Computed values

## Ti5Co6Cu (Immm)
r²SCAN results
E_hull: 25 meV atom⁻¹
cohesion energy: 4.95 eV atom⁻¹
density of states at the Fermi energy: 0.40 per eV per atom
unrenormalized Sommerfeld coefficient γ_0: 11.4 mJ/(mol K²)
density: 7.11 g cm⁻³

## Ti2TaV2B6 (Cmmm)
r²SCAN results
E_hull: 57 meV atom⁻¹
cohesion energy: 6.72 eV atom⁻¹
density of states at the Fermi energy: 0.23 per eV per atom
unrenormalized Sommerfeld coefficient γ_0: 6.1 mJ/(mol K²)
density: 7.01 g cm⁻³
formation energy per atom including spin-orbit coupling: -0.917 eV atom⁻¹

## Y2CuZnAs2O2 (P-4m2)
r²SCAN results
E_hull: 13 meV atom⁻¹
cohesion energy: 5.10 eV atom⁻¹
density of states at the Fermi energy: 0.17 per eV per atom
unrenormalized Sommerfeld coefficient γ_0: 3.20 mJ/(mol K²)
density: 6.03 g cm⁻³

## Ca2AgIn8 (P4/mmm)
r²SCAN results
E_hull: 24 meV atom⁻¹
cohesion energy: 2.70 eV atom⁻¹
density of states at the Fermi energy: 0.47 per eV per atom
unrenormalized Sommerfeld coefficient γ_0: 12.1 mJ/(mol K²)
density: 6.60 g cm⁻³

## TaMn2 (P63/mmc)
r²SCAN results
E_hull: 0.0 meV atom⁻¹
cohesion energy: 4.90 eV atom⁻¹
density of states at the Fermi energy: 0.78 per eV per atom
unrenormalized Sommerfeld coefficient γ_0: 5.52 mJ/(mol K²)
density: 11.3 g cm⁻³
formation energy per atom including spin-orbit coupling: -0.101 eV atom⁻¹
experimental value: formation enthalpy -43.51 kJ/mol (C14 Laves, MgZn2-type, high-temperature direct synthesis calorimetry)

## TmCo6Ge6 (P6/mmm)
r²SCAN results
E_hull: 62 meV atom⁻¹
density of states at the Fermi energy: 0.23 per eV per atom
unrenormalized Sommerfeld coefficient γ_0: 7.2 mJ/(mol K²)
density: 9.29 g cm⁻³
net magnetic moment excluding 4f moments: 0.00 μB per formula unit

## Ag8Al3 (C2/m)
r²SCAN results
E_hull: 28 meV atom⁻¹
cohesion energy: 3.10 eV atom⁻¹
density of states at the Fermi energy: 0.27 per eV per atom
unrenormalized Sommerfeld coefficient γ_0: 7.0 mJ/(mol K²)
density: 8.60 g cm⁻³

## Ti6InSb2 (P-62m)
r²SCAN results
E_hull: 95 meV atom⁻¹
cohesion energy: 4.30 eV atom⁻¹
density of states at the Fermi energy: 0.48 per eV per atom
unrenormalized Sommerfeld coefficient γ_0: 10.26 mJ/(mol K²)
density: 6.28 g cm⁻³
formation energy per atom including spin-orbit coupling: -0.349 eV atom⁻¹

## PtAgAu14 (Amm2)
r²SCAN results
E_hull: 11 meV atom⁻¹
cohesion energy: 3.53 eV atom⁻¹
density of states at the Fermi energy: 0.36 per eV per atom
unrenormalized Sommerfeld coefficient γ_0: 13.8 mJ/(mol K²)
density: 18.29 g cm⁻³
formation energy per atom including spin-orbit coupling: -0.003 eV atom⁻¹

## Y3As2P (P-3m1)
r²SCAN results
E_hull: 3 meV atom⁻¹
cohesion energy: 5.41 eV atom⁻¹
density of states at the Fermi energy: 0.08 per eV per atom
unrenormalized Sommerfeld coefficient γ_0: 1.08 mJ/(mol K²)
density: 5.14 g cm⁻³

## HfAu6Zn6 (P6/mmm)
r²SCAN results
E_hull: 19 meV atom⁻¹
cohesion energy: 3.03 eV atom⁻¹
density of states at the Fermi energy: 0.21 per eV per atom
unrenormalized Sommerfeld coefficient γ_0: 6.4 mJ/(mol K²)
density: 13.93 g cm⁻³
formation energy per atom including spin-orbit coupling: -0.293 eV atom⁻¹

## Hf2Pt2Cu2InAl (P-4m2)
r²SCAN results
E_hull: 39 meV atom⁻¹
cohesion energy: 5.44 eV atom⁻¹
density of states at the Fermi energy: 0.36 per eV per atom
unrenormalized Sommerfeld coefficient γ_0: 6.72 mJ/(mol K²)
density: 12.95 g cm⁻³
formation energy per atom including spin-orbit coupling: -0.708 eV atom⁻¹